The point defect Cd_Sc (site 3 of 3) in monoclinic Sc3In3Al2N8 (space group C2) (1 out of 6) was studied in HSE06 hybrid DFT, where its calculated widest gap near the Fermi level equals 2.632 eV and its calculated gap between filled and empty levels equals 0.000 eV.

Within r2SCAN+rVV10, Tl2CdGeTe4 (space group I-42m) is found to have a formation energy of -0.33 eV/atom.

Within r2SCAN meta-GGA, tetragonal LaSc2Zr (space group P4/mmm) is found to have a unscreened plasma energy of free electrons of 3.46 eV, a least unscreened plasma energy over polarisations of 1.82 eV, a lowest plasmon of 12.61 eV, a plasmonic quality −ε1/ε2 at 633 nm of 0.36, a sunlight absorbed by an opaque piece of 35 % and a daylight through a 10 nm film of 24 %.

Fm-3m Al(100) on F-43m TmNiSb(100) was studied in r2SCAN+rVV10, where its shortest distance across equals 2.40 Å and its interface dipole equals 0.673 eV.

Within DFT-LDA, alpha-O (space group C2/m) (remark: without LO-TO splitting) is found to have a highest zone-center phonon of 1615 cm-1.

monoclinic BaCa6Mg2 (space group C2/m) was studied in r2SCAN meta-GGA, where its magnetisation equals 0.007 T and its spin polarisation at Fermi level equals -3 %.

tetragonal Zr2Ir4GaSi3 (space group P-4m2) was studied in r2SCAN meta-GGA, where its quadrupole coupling size (Ga) equals 7.68 MHz and its highest NQR line (Ga) equals 3.84 MHz.

rhombohedral La8GeTe4S3 (space group R-3m) was studied in r2SCAN+rVV10, where its absorption of a small sphere in water (400 to 700 nm) equals 16 μm²/μm³ and its absorption of a small sphere in water (700 to 1350 nm) equals 17 μm²/μm³.

Within r2SCAN+rVV10, monoclinic Cs2Hg2NpSe5 (space group P2/c) is found to have a mean Bader charge (Cs) of 0.80 e, a mean Bader charge (Hg) of 0.33 e, a mean Bader charge (Np) of 1.92 e and a mean Bader charge (Se) of -0.84 e.

tetragonal NiIrZn2 (space group P4/mmm) was studied in r2SCAN meta-GGA, where its colour CIELAB (L*) equals 81, its colour CIELAB (a*) equals 1, its colour CIELAB (b*) equals 0.00 and its colour CIELAB (C*) equals 1.

Within r2SCAN + spin-orbit coupling, orthorhombic K2AgVS4 (space group Fddd) is found to have a undoped conductivity over relaxation time (a, 900 K) of 0.0021 ×10¹⁸ per Ω m s, a undoped conductivity over relaxation time (b, 900 K) of 0.00073 ×10¹⁸ per Ω m s and a undoped conductivity over relaxation time (c, 900 K) of 0.00031 ×10¹⁸ per Ω m s.

Within HSE06 hybrid DFT, triclinic NaCmBr4 (space group P-1) is found to have a calculated least direct gap of 4.92 eV and a calculated band gap with spin-orbit coupling of 4.45 eV.

Within SOGGA, tetragonal CuAlBr4 (space group I-4) (cell parameters taken from CuAlCl4) is found to have a calculated band gap of 2.55 eV. Experimentally, unstrained CuAlBr4 (P-42c) has an optical gap of 4.39 eV (powder, diffuse reflectance onset).

hexagonal La3MgAlTe7 (space group P6_3) was studied in r2SCAN+rVV10, where its electrons per atom (filled shells, La 5d) equals 1.9, its electrons per atom (filled shells, La 4f) equals 0.2, its band centre from the valence band top (filled shells, La 4f) equals -1.35 eV, its electrons per atom (filled shells, Al 3p) equals 1.8, its electrons per atom (filled shells, Te 5s) equals 1.7 and its band centre from the valence band top (filled shells, Te 5s) equals -10.54 eV.

Within a hybrid's calculation of manganese's light (HSE06 ΔSCF on r2SCAN+U's structure, scaled to measurement), SrZn2O3 (space group Immm) is found to have an energy of Mn²⁺'s emission of 1.589 eV.

The neutral point defect Y_Ga (8-fold site) in tetragonal YRh4NiGa2 (space group P4/mmm) (supercell of 32 atoms) was studied in PBEsol+DMFT, where its largest lasting moment of a d shell in the paramagnet equals 0.618 μB and its largest instantaneous moment of a d shell equals 1.186 μB.

The (0001) surface of RbZn2InO4 (space group R-3m) was studied in r2SCAN meta-GGA, where its surface ionization energy equals 0.98 eV.

triclinic C8H10BrNO (space group P-1) was studied in r2SCAN+rVV10, where its electron density of states mass equals 3.0 m_e, its effective density of conduction states at 300 K equals 1.3e+20 per cm³, its distance to the next conduction band equals 0.10 eV, its hole mass equals 15 m_e, its hole density of states mass equals 14 m_e and its effective density of valence states at 300 K equals 1.3e+21 per cm³.

Within r2SCAN meta-GGA, orthorhombic Y4Ge7 (space group C222_1) is found to have a bulk modulus of 79 GPa.

tetragonal Mg2CdZn2S5 (space group I-4m2) was studied in r2SCAN meta-GGA, where its bulk modulus equals 67 GPa.

Within r2SCAN meta-GGA, trigonal Ge3Si2O(PO4)6 (space group P-31c) (at a temperature of 300 K) is found to have a frequency below which heat is carried in 100 nm grains (50%) of 70 cm-1 and a frequency below which heat is carried in 100 nm grains (90%) of 268 cm-1.

the diamond(110)/LaSi2 interface was studied in r2SCAN with HSE06 band edges (remark: this method failed its lab check), where its electron barrier equals 4.12 eV and its hole barrier equals 1.18 eV.

The (12-38) surface of As7Te7Cl6F (space group R3) was studied in r2SCAN+rVV10, where its surface energy equals 0.30 J/m2.

The (101) surface of FeCoGa (space group I4mm) (ending in Fe over Ga and, on the other side, ending in Co over Ga) was studied in r2SCAN meta-GGA, where its mean surface energy equals 1.95 J/m² and its mean tensile surface stress averaged over directions equals 1.2 N/m.

tetragonal Cr3O4 (space group I4_1/amd) was studied in r2SCAN+U, where its energy above hull equals 81 meV/atom and its density equals 5.02 g/cm³.

Within r2SCAN meta-GGA, the 193Ir Mössbauer resonance in hexagonal Mg3Ni2IrIn3 (space group P-62m) is found to have an isomer shift against Ir metal (Ir) of 0.15 mm/s.

Within r2SCAN meta-GGA, tetragonal ZnInGa3 (space group I4mm) is found to have a shear modulus of 18.7 GPa, a Young's modulus of 50.7 GPa, a Poisson ratio of 0.35, a density of 6.65 g/cm³, a hydrostatic bulk modulus of 56.4 GPa and a universal anisotropy index of 0.74.

monoclinic BiSc4Te2Se (space group P2/m) was studied in r2SCAN meta-GGA, where its nearest neighbours (Sc–Se) equals 2.73 Å, its nearest neighbours (Bi–Sc) equals 2.91 Å and its nearest neighbours (Sc–Te) equals 2.92 Å.

Within r2SCAN meta-GGA, La6MgZn3 (space group P21/m) is found to have a states at the Fermi level of 0.94 per eV per atom.

orthorhombic NdNiGe3 (space group Cmmm) was studied in r2SCAN meta-GGA, where its shear modulus equals 71.9 GPa, its Young's modulus equals 175 GPa, its Poisson ratio equals 0.22, its density equals 7.48 g/cm³, its hydrostatic bulk modulus equals 101 GPa and its universal anisotropy index equals 0.10.

P-3m1 SnS2(0001) on C2/m Lu2Si2O7(010) was studied in r2SCAN+rVV10 with HSE06 band edges, where its valence offset (film less substrate) equals -0.58 eV and its conduction offset (film less substrate) equals -5.02 eV.

Within r2SCAN with HSE06 band edges, the point defect V_Sc in rhombohedral CaSc2TiO6 (space group R3) (3a site at (0, 0, 0.72)) (remark: further charges may be stable) is found to have an emission width at 300 K (electron capture at charge 0) of 0.83 eV.